Simulation summary

Task: estimate the r²SCAN result for arsenic replacing copper (As_Cu) in L12 PdCu₃ (Pm3̄m) (doped with 3.7% arsenic).
Answer: unit-cell parameter a 3.683 Å, average nearest-neighbor distance at the 12-coordinate dopant site 2.633 Å and relative change in volume per atom 0.896 %

Q: What does GGA-PBEsol give for monoclinic SrSnS₂ (P2₁/m)?
A: The unit-cell parameter a is 4.202 Å, the lattice constant b is 4.143 Å, the lattice constant c is 11.77 Å, the volumetric mass density is 4.384 g/cm³, the mean nearest-neighbour distance is 2.830 Å and the conventional unit cell angle β is 90.61 °.

Q: What does r²SCAN give for tetragonal Ta₈Al (I4/mmm)?
A: The unit-cell parameter a is 9.680 Å, the lattice constant c is 3.426 Å, the volumetric mass density is 15.25 g/cm³ and the mean nearest-neighbour distance is 2.839 Å.

Task: estimate the r²SCAN result for orthorhombic La₄AsPTe₂ (Pmm2) (-3% (001) biaxial strain).
Answer: unit-cell parameter a 4.264 Å, lattice constant b 6.130 Å, lattice constant c 9.298 Å, volumetric mass density 6.263 g/cm³, mean nearest-neighbour distance 2.998 Å and min. As–1NN distance 2.975 Å

Q: What does rev-vdW-DF2 give for triclinic NiS₆F₂ (P1̄) (remark: doubtful)?
A: The unit-cell parameter a is 4.020 Å.

Task: estimate the r²SCAN result for tetragonal Zr₄NO (I4₁md).
Answer: unit-cell parameter a 7.645 Å, lattice constant c 6.601 Å, volumetric mass density 6.799 g/cm³ and mean nearest-neighbour distance 2.241 Å

Q: What does r²SCAN give for CsCuZrS3 (Cmcm)?
A: The unit-cell parameter a is 3.786 Å, the lattice constant b is 15.514 Å and the lattice constant c is 9.860 Å.
Measurements on it find a = 3.781 Å (single crystal, 293 K, single-crystal X-ray diffraction, on the paper's own axes).

Task: estimate the r²SCAN result for bismuth replacing copper (Bi_Cu) in orthorhombic Ba₂CuO₃ (Immm) (substituted fraction x = 1/5).
Answer: unit-cell parameter a 3.779 Å, lattice constant b 4.324 Å, lattice constant c 13.07 Å, average nearest-neighbor distance at the 4-coordinate dopant site 2.201 Å and relative change in volume per atom 4.580 %

Task: estimate the HSE result for monoclinic Cu₂CdSiSe₂Te₂ (C2).
Answer: unit-cell parameter a 12.78 Å, lattice constant b 5.961 Å, lattice constant c 5.945 Å, volumetric mass density 5.574 g/cm³, mean nearest-neighbour distance 2.445 Å and conventional unit cell angle β 116.4 °

Q: What does r²SCAN give for orthorhombic IrGe (Pnma)?
A: The unit-cell parameter a is 5.565 Å, the lattice constant b is 3.581 Å, the lattice constant c is 6.280 Å, the volumetric mass density is 14.06 g/cm³, the mean nearest-neighbour distance is 2.478 Å and the mean separation ⟨d⟩ between iridium and its 10 closest neighbors is 2.723 Å.
In experiments on IrGe (Pnma), a = 5.605, b = 3.484, c = 6.296 Å (orthorhombic MnP-type, Pnma setting, single crystal X-ray diffraction, on the paper's own axes).

Q: What does r²SCAN give for Ti substituting for Sb in RhSbO4 (P21/c) (12.5% Ti)?
A: The unit-cell parameter a is 5.563 Å, the lattice constant b is 4.613 Å, the lattice constant c is 5.604 Å, the average nearest-neighbor distance at the 6-coordinate dopant site is 1.962 Å and the relative change in volume per atom is -0.950 %.

Q: What does r²SCAN give for monoclinic NbCuTe₂ (P2₁/m)?
A: The unit-cell parameter a is 6.784 Å, the lattice constant b is 3.855 Å, the lattice constant c is 7.313 Å, the volumetric mass density is 7.533 g/cm³, the mean nearest-neighbour distance is 2.626 Å and the conventional unit cell angle β is 108.4 °.

Task: estimate the r2SCANh result for BiMn2O5 (Pbam).
Answer: unit-cell parameter a 7.551 Å, lattice constant b 8.522 Å and lattice constant c 5.726 Å
In the lab, it shows a = 7.54, b = 8.534, c = 5.766 Å (diffraction, on the paper's own axes).

Task: estimate the r²SCAN result for rock-salt ZrC (Fm3̄m).
Answer: unit-cell parameter a 4.711 Å
In experiments on it, a = 4.689 Å (NaCl type).

Q: What does r²SCAN give for yttrium replacing strontium (Y_Sr) (next to 10 Ca and 2 Sr) in orthorhombic Sr₃Ca₅ (Cmmm) (doped with 8.33% yttrium)?
A: The unit-cell parameter a is 11.48 Å, the lattice constant b is 11.55 Å, the lattice constant c is 5.670 Å, the average nearest-neighbor distance at the 12-coordinate dopant site is 3.948 Å and the relative change in volume per atom is -2.002 %.

Task: estimate the GGA-PBEsol result for tetragonal ScTa₄Fe₅ (P4/mmm).
Answer: unit-cell parameter a 3.026 Å, lattice constant c 15.26 Å, volumetric mass density 12.46 g/cm³ and mean nearest-neighbour distance 2.605 Å

Task: estimate the r2SCAN0 result for CdI2-type MgI₂.
Answer: unit-cell parameter a 4.171 Å and lattice constant c 7.170 Å
In the lab, it shows a = 4.14 Å (CdI2 type).

Q: What does r²SCAN give for AlB2-type HfB2 (P6/mmm)?
A: The unit-cell parameter a is 3.134 Å, the lattice constant c is 3.477 Å, the volumetric mass density is 11.23 g/cm³, the mean nearest-neighbour distance is 2.043 Å and the mean separation ⟨d⟩ between boron and its 3 closest neighbors is 1.809 Å.
When it is measured, a = 3.141, c = 3.47 Å (ZrB2 type, hexagonal, X-ray diffraction) and the density is 11.2 g/cm³ (hexagonal, theoretical density).

Q: What does GGA-PBEsol give for tetragonal UNiP₂ (P4/nmm)?
A: The unit-cell parameter a is 3.695 Å, the lattice constant c is 8.959 Å, the volumetric mass density is 9.736 g/cm³, the mean nearest-neighbour distance is 2.502 Å, the min. U–1NN distance is 2.794 Å and the distance from U to its farthest first-shell neighbor is 2.998 Å.

Task: estimate the GGA-PBE result for orthorhombic BaZnF₄ (Cmc2₁).
Answer: unit-cell parameter a 4.229 Å, lattice constant b 14.937 Å and lattice constant c 5.951 Å
When BaZnF4 (Cmc21) is measured, a = 4.197, b = 14.546, c = 5.839 Å (295 K, diffraction, on the paper's own axes).

Task: estimate the r²SCAN result for cadmium replacing palladium (Cd_Pd) (10-fold site) in orthorhombic Pd₃S (Cmcm) (substituted fraction x = 1/24).
Answer: unit-cell parameter a 7.317 Å, lattice constant b 5.384 Å, lattice constant c 6.504 Å, average nearest-neighbor distance at the 2-coordinate dopant site 2.594 Å and relative change in volume per atom 1.499 %

Task: estimate the HSEsol result for trigonal Pt₂Al₃ (P3̄m1).
Answer: unit-cell parameter a 4.198 Å and lattice constant c 5.130 Å
As measured, Pt2Al3 (P-3m1) has a = 4.207, c = 5.173 Å (Ni2Al3 type, powder XRD with LaB6 standard).

Q: What does HSE give for Cs4Cl3Br (Cmmm)?
A: The unit-cell parameter a is 10.07 Å, the lattice constant b is 14.24 Å and the lattice constant c is 5.033 Å.

Q: What does r²SCAN give for silicon replacing oxygen (Si_O) in magnetite (Fe₃O₄) (doped with 12.5% silicon) (remark: doubtful: the cells may be in different spin or electronic states, so their differences needn't come from the stated change)?
A: The unit-cell parameter a is 8.446 Å, the average nearest-neighbor distance at the 4-coordinate dopant site is 2.252 Å and the relative change in volume per atom is -0.298 %.